Calculated properties

formula; space group; method; remark; result; expt.
AsK2O4Rb; I-42m, no. 121; DFT (r2SCAN); -; calculated minimum direct band gap 4.20 eV; -
F6Na2V; C2/m, no. 12; hybrid DFT (HSE06); -; calculated minimum direct band gap 3.29 eV; -
Al2AsBi; P-4m2, no. 115; r²SCAN+rVV10; -; calculated minimum direct band gap 0.55 eV; -
FeNi2O6Rh; R3, no. 146; hybrid DFT (HSE06); -; calculated minimum direct band gap 0.16 eV; -
Cu2GeS3TeZn; Cm, no. 8; hybrid DFT (HSE06); -; "calculated minimum direct band gap 1.13 eV; calculated band gap including spin-orbit coupling 1.11 eV"; -
F8KSrZn2; I-4, no. 82; hybrid DFT (HSE06); -; calculated minimum direct band gap 0.19 eV; -
Cu2S2Se2SiZn; Pmn21, no. 31; DFT (r2SCAN); -; calculated minimum direct band gap 1.25 eV; -
AgCdLiS2Se2Sn; C2, no. 5; hybrid DFT (HSE06); -; calculated minimum direct band gap 1.99 eV; -
C20H28Ag2N4O10S2; P-1, no. 2; r²SCAN+rVV10; -; calculated minimum direct band gap 2.84 eV; -
BaCeKO6Ta; F-43m, no. 216; hybrid DFT (HSE06); -; "calculated minimum direct band gap 3.90 eV; calculated band gap including spin-orbit coupling 3.78 eV"; -
SrMnO3; Pm-3m; hybrid DFT (HSE06); -; calculated minimum direct band gap 1.94 eV; SrMnO3 (4H hexagonal perovskite, P63/mmc): band gap = 2.5 eV (film, UV-Vis transmission)
F6Li2Re; P42/mnm, no. 136; hybrid DFT (HSE06); -; calculated minimum direct band gap 4.03 eV; -
NaO5PU; C2/c, no. 15; hybrid DFT (HSE06); -; calculated minimum direct band gap 3.54 eV; -
Ca3In2O6; Pmc21, no. 26; r²SCANh; -; "calculated minimum direct band gap 3.72 eV; calculated band gap including spin-orbit coupling 3.72 eV; volumetric mass density 5.11 g/cm³; energy relative to the most stable decomposition products 32 meV/atom"; -
HoK2LaS4; P2/m, no. 10; hybrid DFT (HSE06); 4f levels left out; calculated minimum direct band gap 3.31 eV; -
Mo2O11P2; Pnma, no. 62; hybrid DFT (HSE06); -; "calculated minimum direct band gap 3.18 eV; calculated band gap including spin-orbit coupling 3.08 eV"; -